Computed values

Compound; Symmetry; Case; observed; Functional; Remark; Result
Mg3BeAl8O16; P63mc; -; -; DFT (r2SCAN); -; formation energy -3.25 eV per atom
C7Y4; P2_1/c; Al_C defect, 4e (0.3, 0.65, 0.24); -; r2SCAN with HSE06 band edges; -; emission width at 300 K (electron capture at charge 0) 0.35 eV
Rb2AcPuO6; Fm-3m; -; -; r2SCAN+U; -; "field gradient Vzz (Rb) 0.00 ×10²¹ V/m²; field gradient Vzz (Ac) -0.046 ×10²¹ V/m²; field gradient's asymmetry (Ac) 0.00; field gradient Vzz (Pu) 0.00 ×10²¹ V/m²; field gradient Vzz (O) 4.84 ×10²¹ V/m²; field gradient's asymmetry (O) 0.00"
Gd2O5Si; C2/c; (20-1) surface plane, O-terminated, with O beneath, from the bulk band edges; -; DFT (r2SCAN); -; surface electron affinity 1.60 eV
ClSe3Tl; R3m; -; -; hybrid DFT (HSE06); -; computed smallest direct gap 2.180 eV
Ca2HfSnO6; P21/c; holes; -; HSE06 + SOC; -; "Seebeck coefficient at 300 K (doping 1e+18 per cm³) 779 μV/K; Seebeck coefficient at 300 K (doping 1e+19 per cm³) 581 μV/K; Seebeck coefficient at 300 K (doping 1e+20 per cm³) 384 μV/K; Seebeck coefficient at 300 K (doping 1e+21 per cm³) 198 μV/K"
La4GeAs2S; P2/m; -; -; r2SCAN+rVV10; -; "mean Bader basin volume (La) 23.2 Å³; mean Bader basin volume (Ge) 35.9 Å³; mean Bader basin volume (As) 35.1 Å³; mean Bader basin volume (S) 31.0 Å³"
CaO6Pt2; P-31m; -; -; DFT (r2SCAN); metallic, and in good metals electrons carry most of the heat; "bulk over shear modulus 2.42; longitudinal sound speed 4.72 km/s; transverse sound speed 2.43 km/s; mean sound speed 2.73 km/s; Debye temperature 346 K; minimum lattice thermal conductivity 0.97 W/(m K)"
Li2CdSiS2Te2; C2; on the lattice of Li2ZnSiS2Te2; -; DFT-PBEsol; -; "mean distance to the nearest neighbour 2.329 Å; mean distance from the Cd site to its 4 nearest neighbours 2.629 Å"
AlGaS2Se; Cm; -; -; hybrid DFT (HSE06); -; lowest optical phonon at the zone centre (negative if imaginary) 89.26 cm⁻¹
O2ScSeY; P2_1/m; V_Se defect; -; DD-RSH-CAM; further charges may be stable; "transition level above valence band (+2/+1) 2.02 eV; transition level below conduction band (+2/+1) 1.81 eV; transition level above valence band (+1/0) 2.75 eV; transition level below conduction band (+1/0) 1.08 eV"
Ba4GaN4Zn; P-1; -; -; optB86b-vdW; -; formation energy -0.63 eV per atom
Ag3PTe4; Pmn2_1; -; -; HSE06 + SOC; -; "undoped Seebeck coefficient (c, 300 K) -547 μV/K; undoped Seebeck coefficient (c, 600 K) -196 μV/K; undoped Seebeck coefficient (c, 900 K) -97 μV/K"
Cu2K2S4Th; C2/m; (001) surface plane; -; RPBE; -; "adsorption energy of O by RPBE 1.68 eV; adsorption energy of CO by RPBE -0.13 eV; adsorption energy of O less that of CO by RPBE 1.81 eV"
Au4Mn; C2/m; -; -; WC; not the ground state; computed band gap 0.00 eV
MoNi4; I4/m; -1.5% biaxial strain parallel to (001); -; SevenNet-0 (machine-learned potential); -; lowest optical phonon at the zone centre (negative if imaginary) 167.3 cm⁻¹
HLiO; P4/nmm; -; formation enthalpy -487.4 kJ/mol, or -1.684 eV/atom (powder, 298.15 K, solution calorimetry in water); r2SCANh; -; formation energy -1.66 eV per atom
Ca3Ge2PdSn3; P-62m; -; -; DFT (r2SCAN); metallic, and in good metals electrons carry most of the heat; "bulk over shear modulus 2.70; longitudinal sound speed 3.98 km/s; transverse sound speed 1.98 km/s; mean sound speed 2.22 km/s; Debye temperature 230 K; minimum lattice thermal conductivity 0.54 W/(m K)"
Rh3Ru; Pmmm; -; -; DFT (r2SCAN); -; "electron-phonon coupling constant λ 0.465; electrons' mean free path at 300 K 6.095 nm"
Ni5PPt6; Immm; (001) surface plane, 11.5 Å thin film; -; hybrid DFT (HSE06); doubtful: the run may have ended in a false, metastable or unconverged electronic or spin state; "density of states within about 0.2 eV of the Fermi level 0.320 states/eV per atom; spin polarisation near the Fermi level -12.10 %; largest spin moment on one atom 1.435 μB"
Na2OS2Ti; P2_1/c; mobile electrons; -; HSE06 + SOC; The electrons are so heavy that they may hop rather than move in bands, which the calculation assumes; "highest power factor over relaxation time (300 K) 9.6 ×10¹⁰ W/(m K² s); highest power factor over relaxation time (600 K) 14 ×10¹⁰ W/(m K² s); highest power factor over relaxation time (900 K) 14 ×10¹⁰ W/(m K² s)"
SrMg2Pd2; I4/mmm; -; -; DFT (r2SCAN); -; "permittivity at 633 nm (ε1) -11; permittivity at 633 nm (ε2) 11"
orthorhombic TiP2S6(110)/InSe(0001) (P6_3/mmc) interface; -; -; -; r2SCAN+rVV10 with HSE06 band edges; -; "valence offset (film less substrate) -1.30 eV; conduction offset (film less substrate) -0.10 eV"
TaO(AsO4); P4/n; holes; -; HSE06 + SOC; -; "highest power factor over relaxation time (300 K) 24 ×10¹⁰ W/(m K² s); highest power factor over relaxation time (600 K) 38 ×10¹⁰ W/(m K² s); highest power factor over relaxation time (900 K) 45 ×10¹⁰ W/(m K² s)"
GaIn; Fd-3m; -; -; TPSS; -; density of states within about 0.2 eV of the Fermi level 0.457 states/eV per atom
CPbSi4; P3m1; -; -; BEEF-vdW; -; formation energy 0.29 eV per atom
BaSrZn; F-43m; -; -; hybrid DFT (HSE06); -; lowest optical phonon at the zone centre (negative if imaginary) 86.34 cm⁻¹
Ba2MgP2; Cmc2_1; mobile electrons; -; r2SCAN + SOC; -; "highest power factor over relaxation time (with a coefficient of at least 100 microvolt per K, 300 K) 3.5 ×10¹⁰ W/(m K² s); highest power factor over relaxation time (with a coefficient of at least 100 microvolt per K, 600 K) 13 ×10¹⁰ W/(m K² s)"
K4Se9U3; P321; -; -; hybrid DFT (HSE06); -; computed band gap 1.41 eV
AgAu2Mg8; Immm; -; -; DFT (r2SCAN); -; "width of hyperbolic range 0.00 eV; mean interband ε2 from 800 to 2500 nm 37"
C12H14Cl2I4N2Pb; P21/c; -; -; r2SCAN+rVV10; -; "elastic constant (C11) 22.6 GPa; elastic constant (C12) 8.1 GPa; elastic constant (C13) 9.5 GPa; elastic constant (C22) 11.6 GPa; elastic constant (C23) 10.8 GPa; elastic constant (C33) 26.5 GPa"
F-43m SiC(110) on Fm-3m SrO(100); -; -; -; r2SCAN+rVV10; -; "work of separation 0.98 J/m²; shortest distance across 1.65 Å; interface dipole 2.06 eV"